half-Heusler lithium zinc nitride by GW (G0W0@PBE) => calculated Eg 1.35 eV; vs observed: band gap = 1.98 eV (photoacoustic spectroscopy)
cubic PtGe2 (platinum digermanide) (space group Fm-3m, No. 225) by r²SCAN => calculated density 10.40 g/cc, signed distance to the hull of all other phases (positive above) 66 meV per atom, crystal binding energy relative to isolated atoms 4.75 eV per atom, density of states at the Fermi energy 0.37 per eV per atom
GaP (gallium phosphide), under biaxial strain of -2.25% in the (001) plane, other dimensions fixed by GFN1-xTB (tight binding) => total energy per atom referenced to zero strain 11.67 meV per atom, ⟨σ∥⟩ (tension positive) -3.848 GPa
hexagonal Li4BH4Cl3 (space group P63mc, No. 186) by r²SCAN => formation energy -1.21 eV per atom
rhombohedral RhInS2 (space group R3m, No. 160) by PBE => formation energy -0.38 eV per atom
Pd(100)|NiO|NiO|MgO at +0.4% strain by VASP (PBE+U) => Φ 3.35 eV, E_ord 67.2 meV, W_sep 0.795 J m⁻²
tetragonal RuO2 (ruthenium dioxide) (space group P42/mnm, No. 136) by r²SCAN => lattice constant a 4.480 Å, unit cell dimension c 3.107 Å, calculated density 7.087 g/cc, average nearest-neighbour interatomic distance 1.934 Å; vs observed: a = 4.51, c = 3.11 Å (tetragonal), density = 7 g/cm³
CrB-type calcium monosilicide by r²SCAN (remark: doubtful: it includes the strain energy of another functional's geometry) => formation energy -0.59 eV per atom; vs observed: formation enthalpy = -99.2 kJ/mol, or -0.514 eV per atom (at 298 K, from vapour pressures by Knudsen effusion)
triclinic BiPbCsF6 (space group P-1, No. 2), gap: HSE06, wavelength: 589, thickness: 500 by r²SCAN with independent particles and HSE06's gap, where absorption reaches 1 per μm (remark: by direct transitions alone, 0.18 eV above the indirect gap) => photon energy at which the absorption coefficient reaches 1 μm⁻¹ 5.95 eV
double perovskite Ba2ScNbO6 (space group Fm-3m) by HSE06 => calculated Eg^dir 4.25 eV
cubic potassium hexahydridosilicate by r²SCAN => calculated density 1.60 g/cc, signed distance to the hull of all other phases (positive above) -84 meV per atom, crystal binding energy relative to isolated atoms 2.52 eV per atom
cubic BePd2Si (space group Fm-3m, No. 225) by r²SCAN => vF (rms) 9.95 10⁵ m/s